First-principles data

| Formula | Symmetry | Case | Method | Remark | Result | lab value |
|---|---|---|---|---|---|---|
| B4As3N | P-43m | - | DFT (PBEsol) | - | Tr(κ_L)/3 at 300 K 107.7 W/(m K); κ_l,avg (300 K, no isotope scattering) 109.4 W/(m K) | - |
| CdCl2-type cadmium dibromide | - | - | PET-OMAD-S+D3(BJ) (machine-learned potential) | - | Tr(κ_L)/3 at 300 K 1.874 W/(m K); κ_L perpendicular to c at 300 K 2.363 W/(m K); κ_L,c(300 K) 0.894 W/(m K); κ_l,avg (300 K, no isotope scattering) 1.881 W/(m K) | - |
| B2PN | P-4m2 | - | DFT (PBEsol) | - | Tr(κ_L)/3 at 300 K 117.0 W/(m K); κ_L perpendicular to c at 300 K 118.4 W/(m K); κ_l,avg (300 K, no isotope scattering) 124.0 W/(m K) | - |
| hexagonal lanthanum sesquioxide | P-3m1 | - | PET-OMat-S (machine-learned potential) | - | Tr(κ_L)/3 at 300 K 2.754 W/(m K); κ_L perpendicular to c at 300 K 2.819 W/(m K); κ_L,c(300 K) 2.626 W/(m K); κ_l,avg (300 K, no isotope scattering) 2.755 W/(m K) | - |
| GaBP2 | P-4m2 | P = 3 GPa | PET-OMat-S (machine-learned potential) | - | Tr(κ_L)/3 at 300 K 78.22 W/(m K); κ_L perpendicular to c at 300 K 85.88 W/(m K); κ_L,c(300 K) 62.91 W/(m K); κ_l,avg (300 K, no isotope scattering) 86.03 W/(m K) | - |
| alpha-hexaboron monoxide | - | under biaxial strain of -3% in the (0001) plane | PET-OMAD-S (machine-learned potential) | - | Tr(κ_L)/3 at 300 K 235.1 W/(m K); κ_L perpendicular to c at 300 K 254.3 W/(m K); κ_L,c(300 K) 196.7 W/(m K); κ_l,avg (300 K, no isotope scattering) 278.3 W/(m K) | - |
| hexagonal lanthanum trichloride | P6_3/m | under biaxial strain of -4.5% in the (0001) plane | PET-OMat-S (machine-learned potential) | - | Tr(κ_L)/3 at 300 K 2.138 W/(m K); κ_L perpendicular to c at 300 K 1.849 W/(m K); κ_L,c(300 K) 2.717 W/(m K); κ_l,avg (300 K, no isotope scattering) 2.153 W/(m K) | - |
| stishovite (silicon(IV) oxide) | - | - | PET-OMat-S (machine-learned potential) | - | Tr(κ_L)/3 at 300 K 65.06 W/(m K); κ_L perpendicular to c at 300 K 51.10 W/(m K); κ_L,c(300 K) 92.97 W/(m K); κ_l,avg (300 K, no isotope scattering) 66.24 W/(m K) | thermal conductivity = 80 W/(m K) (single crystal, 295 K, time-domain thermoreflectance) |
| zinc-blende GaP | F-43m | - | DFT (PBEsol) | - | Tr(κ_L)/3 at 300 K 102.8 W/(m K); κ_l,avg (300 K, no isotope scattering) 115.1 W/(m K) | thermal conductivity = 77 W/(m K) (zincblende, 298 K) |
| FeSeS | P2/m | (1,1) superlattice | DFT (PBEsol) | - | Tr(κ_L)/3 at 300 K 26.86 W/(m K); κ_l,avg (300 K, no isotope scattering) 29.90 W/(m K) | - |
| NiSi3P4 | I-42m | under biaxial strain of +2% in the (001) plane | PET-MAD-S 1.6+D3(BJ) (machine-learned potential) | - | Tr(κ_L)/3 at 300 K 26.96 W/(m K); κ_L perpendicular to c at 300 K 28.28 W/(m K); κ_L,c(300 K) 24.33 W/(m K); κ_l,avg (300 K, no isotope scattering) 27.73 W/(m K) | unstrained NiSi3P4 (I-42m): thermal conductivity = 10 W/(m K) (polycrystal, 300 K, PPMS thermal transport option) |
| ordered Mg0.5Zn0.5O | R-3m | under biaxial strain of -1.5% in the (11-20) plane | PET-OMAD-S (machine-learned potential) | - | Tr(κ_L)/3 at 300 K 11.57 W/(m K); κ_L perpendicular to c at 300 K 12.48 W/(m K); κ_L,c(300 K) 9.750 W/(m K); κ_l,avg (300 K, no isotope scattering) 11.90 W/(m K) | - |
| half-Heusler yttrium platinum antimonide | - | P = 1.5 GPa | PET-OMAD-S (machine-learned potential) | - | Tr(κ_L)/3 at 300 K 7.186 W/(m K); κ_l,avg (300 K, no isotope scattering) 7.218 W/(m K) | - |
| antifluorite dilithium selenide | - | under biaxial strain of -2% in the (111) plane | PET-OMat-S (machine-learned potential) | - | Tr(κ_L)/3 at 300 K 10.51 W/(m K); κ_L perpendicular to c at 300 K 10.78 W/(m K); κ_L,c(300 K) 9.971 W/(m K); κ_l,avg (300 K, no isotope scattering) 11.37 W/(m K) | - |
| PbSb2O6-type calcium metaantimonate | P-31m | - | PET-OMat-S (machine-learned potential) | - | Tr(κ_L)/3 at 300 K 10.09 W/(m K); κ_L perpendicular to c at 300 K 12.96 W/(m K); κ_L,c(300 K) 4.356 W/(m K); κ_l,avg (300 K, no isotope scattering) 10.19 W/(m K) | - |
| Pt2Ti2GeSi | P-4m2 | - | PET-OMAD-S (machine-learned potential) | doubtful | Tr(κ_L)/3 at 300 K 23.18 W/(m K); κ_L perpendicular to c at 300 K 23.54 W/(m K); κ_L,c(300 K) 22.45 W/(m K); κ_l,avg (300 K, no isotope scattering) 23.85 W/(m K) | - |
| c-boron monoarsenide | - | - | PET-OMat-S (machine-learned potential) | - | Tr(κ_L)/3 at 300 K 1023 W/(m K); κ_l,avg (300 K, no isotope scattering) 1156 W/(m K) | thermal conductivity = 1300 W/(m K) (cubic) |
| antifluorite dirubidium sulfide | Fm-3m | P = 4 GPa | PET-MAD-S 1.6+D3(BJ) (machine-learned potential) | - | Tr(κ_L)/3 at 300 K 4.914 W/(m K); κ_l,avg (300 K, no isotope scattering) 4.960 W/(m K) | - |
| wurtzite cadmium(II) telluride | - | - | PET-OMAD-S (machine-learned potential) | - | Tr(κ_L)/3 at 300 K 5.122 W/(m K); κ_L perpendicular to c at 300 K 4.836 W/(m K); κ_L,c(300 K) 5.695 W/(m K); κ_l,avg (300 K, no isotope scattering) 5.211 W/(m K) | CdTe (F-43m): thermal conductivity = 5.28 W/(m K) (295 K, photopyroelectric diffusivity and effusivity), thermal conductivity = 6.28 W/(m K) (lattice part); CdTe (zincblende, F-43m): thermal conductivity = 0.06 W/(cm K), or 6 W/(m K) |
| Al3P2Sb | I-4m2 | under biaxial strain of +1.6% in the (001) plane | DFT (PBEsol) | doubtful | Tr(κ_L)/3 at 300 K 25.06 W/(m K); κ_L perpendicular to c at 300 K 30.69 W/(m K); κ_L,c(300 K) 13.80 W/(m K); κ_l,avg (300 K, no isotope scattering) 25.38 W/(m K) | - |
| CuLi2Sb | F-43m | uniaxial strain ε = -1% along [111] | PET-OMat-S (machine-learned potential) | - | Tr(κ_L)/3 at 300 K 2.792 W/(m K); κ_L perpendicular to c at 300 K 2.697 W/(m K); κ_L,c(300 K) 2.982 W/(m K); κ_l,avg (300 K, no isotope scattering) 2.810 W/(m K) | - |
| CuAu-I Ga0.5Al0.5As | - | under biaxial strain of -1.2% in the (110) plane | PET-MAD-S 1.6 (machine-learned potential) | - | Tr(κ_L)/3 at 300 K 42.27 W/(m K); κ_L perpendicular to c at 300 K 44.00 W/(m K); κ_L,c(300 K) 38.82 W/(m K); κ_l,avg (300 K, no isotope scattering) 43.03 W/(m K) | unstrained Ga0.5Al0.5As (alloy, F-43m): thermal conductivity = 11 W/(m K) (alloy) |
| AlBNAs | R3m | P = 2 GPa | PET-OMat-S (machine-learned potential) | - | Tr(κ_L)/3 at 300 K 126.4 W/(m K); κ_L perpendicular to c at 300 K 146.7 W/(m K); κ_L,c(300 K) 85.94 W/(m K); κ_l,avg (300 K, no isotope scattering) 127.7 W/(m K) | - |
| Ca3PCl3 perovskite | - | under biaxial strain of -1.5% in the (001) plane | PET-MAD-S 1.6+D3(BJ) (machine-learned potential) | - | Tr(κ_L)/3 at 300 K 4.668 W/(m K); κ_L perpendicular to c at 300 K 4.898 W/(m K); κ_L,c(300 K) 4.209 W/(m K); κ_l,avg (300 K, no isotope scattering) 4.763 W/(m K) | - |